Computed values

* PbAu₂S₂ (space group P4₁2₁2): HSE06 computed direct band gap 2.18 eV
* LaCuSi (space group P6₃/mmc): PBEsol average volume per atom 20.7 Å3/atom; vs experiment: volume 21.41 Å³/atom (diffraction)
* CoFe₂Se₄ (space group Pban): r²SCAN crystallographic density Dx 4.81 g cm⁻³, cohesive energy 3.80 eV/atom
* ordered Mg₀.₅Cd₀.₅O (space group Fd3̄m): r²SCAN average volume per atom 11.2 Å3/atom
* WMo₂S₃Se₃ (space group Cm), two-dimensional (2D) nanosheet, layer count 2: PBE+D3(BJ) cleavage energy Ecl 0.62 J m-2
* CuB2AsS2 (space group I-4m2): HSE06 computed direct band gap 1.06 eV
* Y₂Mn₃O₆ (space group C2/m), double counting: following, kelvin: 600: PBEsol+DMFT at 600 K relative DMFT spectral weight of the magnetic ions at the poorer gap edge (taken as 0 for no gap or a gap set by a wide band) 28 %, DMFT lasting moment m averaged over the Mn sites 4.8 μ_B
* PtInAl (space group R3̄m): r²SCAN computed band gap Eg 0.00 eV
* TaON (space group C2/m): PBE enthalpy of formation -1.90 eV/atom
* Sr₃Mn₃W₂O₁₂ (space group P1): r2SCAN+U largest atomic magnetic moment 4.23 μ_B, μ_0M_s 0.00 T, min(E_non-FM) − EFM -11 meV per magnetic atom
* Cs₂CoH₅ (space group Fmm2): r²SCAN crystallographic density Dx 3.17 g cm⁻³, cohesive energy 2.31 eV/atom
* CsAlTe2 (space group C2/c): r2SCAN+rVV10 magnetic moment 0.00 μ_B/atom
* W₃ReSiAs₅ (space group Cm): r²SCAN magnetic moment 0.00 μ_B/atom
* CsCrBr₃ (space group C2/c): r2SCAN+U+rVV10 largest atomic magnetic moment 3.55 μ_B, μ_0M_s 0.00 T, min(E_non-FM) − EFM -29 meV per magnetic atom
* Sc₃TiCo₂ (space group Fd3̄m): r²SCAN crystallographic density Dx 4.87 g cm⁻³, formation energy with respect to competing phases 53 meV/atom, cohesive energy 4.57 eV/atom, density of states at the Fermi level 0.79 per eV per atom
* MoPo₃O₉ (space group R3̄): r2SCAN+rVV10 average volume per atom 13.6 Å3/atom
* LiNiFe₂F₈ (space group P1̄): r2SCAN+U largest atomic magnetic moment 4.08 μ_B, μ_0M_s 0.60 T, min(E_non-FM) − EFM -27 meV per magnetic atom
* SnClF (space group Pnma): r2SCAN+rVV10 interchain binding energy 250 meV/Å
* RbSc(CO₃)₂ (space group R3̄m), treated as non-magnetic: r²SCAN computed band gap Eg 3.64 eV
* WI₂F₆ (space group C2/m): optB86b-vdW crystallographic density Dx 4.34 g cm⁻³, formation energy with respect to competing phases 42 meV/atom
* PdPtIn₄ (space group P4/mmm): r²SCAN enthalpy of formation -0.54 eV/atom
* ScHfTi2N4 (space group P3m1): r²SCAN magnetic moment 0.00 μ_B/atom
* ZrNiAl₂ (space group Cmcm): r²SCAN shear modulus G 81 GPa, E-modulus 204 GPa
* Cs₁₂Zr₆AsF₃₃ (space group P1): r²SCAN enthalpy of formation -3.54 eV/atom
* ordered Zr₀.₂₅Ti₀.₇₅C (space group Pm3̄m): PET-OMAD-S (machine-learned potential) enthalpy of formation -0.85 eV/atom
* BaCd₅ (space group P6/mmm), wavelength: 250, thickness: 10: PBEsol, from the optical spectrum free-carrier plasma energy 5.03 eV
* Sc₂Ni₃As (space group P6₃/mmc): r²SCAN magnetic moment 0.00 μ_B/atom
* rock-salt PbS: PBEsol (remark: doubtful) heat-capacity-weighted average of the mode Grüneisen parameters at room temperature 2.315; vs experiment: Grüneisen parameter 1.94 (derived from expansion, compressibility and heat capacity)
* CaZnSi (space group P6̄m2): phonons alone in r2SCAN, at 300 K electron MFP at room temperature from r²SCAN 7.0 nm
* BaPb₂F₆ (space group I4/mmm): HSE06 computed direct band gap 6.05 eV
* KInSn2S6 (space group C2/m): r2SCAN+rVV10 formation energy with respect to competing phases 0 meV/atom
* purple plague (AuAl2) (space group Fm-3m): PET-OMAD-S (machine-learned potential) Voigt–Reuss–Hill shear modulus 36.28 GPa, VRH Young's modulus 97.28 GPa, elastic stiffness coefficient c11 133.2 GPa, elastic stiffness coefficient c12 85.83 GPa, elastic stiffness coefficient c44 48.32 GPa, polycrystalline Poisson's ratio ν (Hill average) 0.340